DFT results

crystal & space group & case & theory & V/N [A^3/atom] & experiment \\
\hline
Ru-1212 (Sr₂GdCu₂RuO₈) & P4/mbm, no. 127 & - & r2SCAN meta-GGA & 12.1 & - \\
tetragonal InMg₅ & P4/mmm, no. 123 & - & BEEF-vdW & 23.4 & - \\
hexagonal SrCaSn & P6̄2m, no. 189 & - & r2SCAN meta-GGA & 35.1 & SrCaSn (Pnma): volume 35.12 Å³/atom (diffraction) \\
cubic CsPbCl3 & Pm-3m & - & DFT-LDA & 33.7 & volume 35.22 Å³/atom (diffraction) \\
AgTeF6 & Fm-3m & - & r2SCAN meta-GGA & 19.9 & - \\
monoclinic Ca₃MoO₆ & P2₁/c, no. 14 & - & r2SCAN meta-GGA & 12.8 & - \\
AlInWO6 & P312 & - & SevenNet-0+D3(BJ) (machine-learned potential) & 10.8 & - \\
monoclinic KLiCeBr₅ & C2/c, no. 15 & - & r2SCAN+U & 36.2 & - \\
monoclinic Tl₂CdBr₈ & C2/m, no. 12 & - & r2SCAN+rVV10 & 33.3 & - \\
tetragonal YbF₂ & P4₂/mnm, no. 136 & - & r2SCAN meta-GGA & 16.9 & - \\
cubic Fe₂Pd₆B & Fm3̄m, no. 225 & - & r2SCAN meta-GGA & 14.0 & - \\
cubic RhPtNiGa & F4̄3m, no. 216 & +1.5% biaxial strain in the (110) plane & DFT-LDA & 13.0 & - \\
monoclinic InSbSe & Pm, no. 6 & - & r2SCAN+rVV10 & 33.4 & - \\
rhombohedral Hg₂STe & R3m, no. 160 & - & r2SCAN+D3(BJ) & 30.1 & - \\
cubic ZnNbF₆ & Fm3̄m, no. 225 & -1.5% biaxial strain in the (001) plane & r2SCAN meta-GGA & 15.5 & - \\
hexagonal MgSn₅ & P6̄2m, no. 189 & +0.75% uniaxial strain along [0001] & GGA-PBEsol & 25.4 & - \\
cubic Rb₄MgCd₃Cl₁₂ & Im3̄m, no. 229 & - & r2SCAN+rVV10 & 27.0 & - \\
orthorhombic Ta₃MoCo₂ & Fmm2, no. 42 & - & r2SCAN meta-GGA & 14.9 & - \\
U2C2Se & C2/c & - & r2SCAN+rVV10 & 17.8 & - \\
tetragonal ScZr₃Ge₂ & P4̄m2, no. 115 & - & MACE-MPA-0 (machine-learned potential) & 19.9 & - \\
rhombohedral As₈Te₃ & R3̄m, no. 166 & - & r2SCAN+rVV10 & 24.4 & - \\
cubic LaAlBr₆ & Fm3̄m, no. 225 & - & HSE06 hybrid DFT & 39.6 & - \\
monoclinic TaRh₆Pt₂ & C2/m, no. 12 & - & r2SCAN meta-GGA & 14.4 & - \\
hexagonal LaRh & P6₃/mmc, no. 194 & - & r2SCAN meta-GGA & 25.7 & - \\